r2SCAN run on V4GaAl3 (C2/m, monoclinic) finished: electric field gradient V_zz at Ga = -6.85 ×10²¹ V/m², Ga-site field-gradient asymmetry parameter = 0.24, magnitude of e²qQ/h at the Ga site = 28.3 MHz, frequency of the uppermost Ga NQR line = 14.3 MHz
r2SCAN run on SrLaPt2Zn2 (P-3m1) finished: Fermi-level DOS projected onto Sr 4d orbitals (per eV per Sr atom) = 0.70, Fermi-level DOS projected onto La 5d orbitals (per eV per La atom) = 1.32, Fermi-level DOS projected onto La 4f orbitals (per eV per La atom) = 0.096, Fermi-level DOS projected onto Pt 5d orbitals (per eV per Pt atom) = 0.19, Fermi-level DOS projected onto Zn 3d orbitals (per eV per Zn atom) = 0.009
r2SCAN run on BaZnOSe (P3m1, trigonal) finished: Pugh's ductility index (B/G) = 2.52, v_l = 4.01 km s⁻¹, sound velocity v_T (shear mode) = 2.04 km s⁻¹, mean sound speed = 2.29 km s⁻¹, θ_Debye = 240 K, glass limit of κ_lat = 0.56 W/m-K
r²SCAN+rVV10 run on Sb2O3 (Fd-3m) finished: bulk modulus B_0 = 25 GPa [observed: bulk modulus 20 GPa (powder, X-ray diffraction in a diamond anvil cell)]
r2SCAN run on MnGa2PuO8 (Cmmm) finished: electron effective mass m* = 1.80 m_e
r2SCAN run on HfFeRuGe (F-43m, cubic), absolute temperature 600 K finished: wavenumber below which vibrational modes carry 50% of the heat current = 92 1/cm, wavenumber below which vibrational modes carry 90% of the heat current = 201 1/cm
r2SCAN run on Ba8Ni2Cu (C2/m, monoclinic) finished: magnetic moment per atom = 0.05 μB per atom
r2SCAN run on Ta4WC2N3 (Cm), neutral C-on-N antisite (site 1 of 3), 30-atom cell finished: density of states within about 0.4 eV of the Fermi energy = 0.359 states/eV per atom
r²SCAN+rVV10 run on CoGeTe3 (R-3, rhombohedral) finished: hole effective mass in the ab plane = 1.6 m_e, c-axis hole mass m_h,c = 0.32 m_e
r²SCAN+rVV10 with HSE06 band edges run on RbTi2Br9 (P2/c), Sr on Rb's site, in equilibrium with the phases into which the crystal would decompose (remark: further charges may be stable) finished: formation energy ΔE_f with the Fermi level at the center of the bandgap = 0.28 eV
r2SCAN run on LiUN2 (I41/amd, tetragonal) finished: formation energy from the elements = -1.43 eV/atom
vdW-DF3-opt2 run on Ca2Ti2O5 (P4/mmm) finished: density of states within about 0.2 eV of the Fermi energy = 0.358 states/eV per atom
HSE06 with spin–orbit coupling run on Bi3InO7 (C2221, orthorhombic) finished: intrinsic Seebeck coefficient along the c axis at room temperature = -29 μV/K, intrinsic Seebeck coefficient along the c axis at 600 K = 84 μV/K, intrinsic Seebeck coefficient along the c axis at 900 K = 112 μV/K
LDA run on Sc6Sn2Ge (P31m, trigonal), neutral V_Sc (11-fold site), cell size N_atoms = 27 finished: density of states within about 0.4 eV of the Fermi energy = 1.351 states/eV per atom
HSE06 run on calcium orthotellurate (Ca3TeO6) (P21/c, monoclinic) finished: theoretical smallest valence-to-conduction band separation at the same k-point = 5.74 eV
SCAN+rVV10 run on La2NiSi (R3m) finished: formation energy from the elements = -0.53 eV/atom
BEEF-vdW run on MgGaPd2 (Fm-3m, cubic) (remark: without LO-TO splitting) finished: highest Γ-point phonon frequency = 262 1/cm
r2SCAN run on Zr4Cu2O (Fd-3m) finished: nearest-neighbour bond length d(Zr–O) = 2.28 Å, nearest-neighbour bond length d(Zr–Cu) = 2.66 Å
r2SCAN run on YSc2S3 (P-3m1, trigonal), uniaxial strain ∥ [11-20]: -2% finished: theoretical band gap = 0.00 eV
vdW-DF run on BaNi3Ga2 (P-1, triclinic), (001) face, 13.9 Å slab finished: density of states within about 0.2 eV of the Fermi energy = 0.738 states/eV per atom
G0W0+BSE run on sodium niobate (NaNbO3) (Pm-3m, cubic) finished: E_B of the lowest-lying direct exciton = 0.299 eV, spectral position of the lowest-energy bright exciton = 3.363 eV, refractive index at λ = 589 nm from the Bethe–Salpeter equation = 2.563
r2SCAN run on Y7AuS5 (Cmcm, orthorhombic) finished: atomic volume = 22.7 A^3/atom
DD-PBE0 run on MgZn5S4Se2 (P3m1, trigonal) finished: theoretical minimum direct band gap = 2.966 eV
r2SCAN run on Sr4PdCu3 (Pmm2, orthorhombic) finished: bulk modulus B_0 = 31 GPa
SG4 run on LiNbCoAl (F-43m, cubic) finished: lowest optical phonon frequency at Γ (imaginary shown as negative) = 233.4 1/cm, photon energy at which the absorption coefficient reaches 10 μm⁻¹ = 1.243 eV, power reflection coefficient at 589 nm = 69.63 %, 589 nm refractive index = 5.562, absorption index k at 589 nm = 5.495, 193 nm refractive index = 1.646
Boltzmann equation in the hybrid HSE06 run on Rb2TiSi3O9 (P63/m), temperature: 300 finished: average κ_L at room temperature (HSE06, BTE) = 2.57 W/m-K, smallest eigenvalue of κ_lat (HSE06, phonon BTE, T = 300 K) = 2.23 W/m-K, lattice thermal conductivity anisotropy ratio κ_max/κ_min at room temperature (BTE, HSE06) = 1.46, HSE06-BTE average phonon linewidth normalized by frequency at room temperature = 2.40 %, coherence fraction κ_C/κ_L at room temperature (HSE06, BTE) = 21.78 %
HISS run on TaPt6Sn (P4/mmm) finished: theoretical band gap = 0.00 eV
r²SCAN+rVV10 run on LaZrBi3 (Pbcm, orthorhombic) finished: DOS(E_F) (with SOC) = 0.44 per eV per atom
r2SCAN run on Ni13Pt2 (P-1, triclinic) finished: DOS(E_F) (with SOC) = 0.96 per eV per atom, binding energy per atom relative to free atoms (SOC included) = 4.60 eV/atom
r2SCAN run on Sr2NiRh3 (R-3m, rhombohedral) finished: bulk modulus B_0 = 106 GPa
r²SCAN with HSE06 band edges run on skutterudite IrP3 (Im-3), C on P's site, in the growth that favours it most finished: defect formation energy at the valence band maximum (q = 0) = 2.62 eV, defect formation energy at the valence band maximum (q = -1) = 2.63 eV
r²SCAN+rVV10 run on Pr2O3(0001) (P-3m1)/BAs(111)B (F-43m) stack finished: work per unit area to separate the interface into two free surfaces = 1.33 J/m^2, closest atomic contact across the interface = 1.34 Å, dipole potential step across the interface = -1.74 eV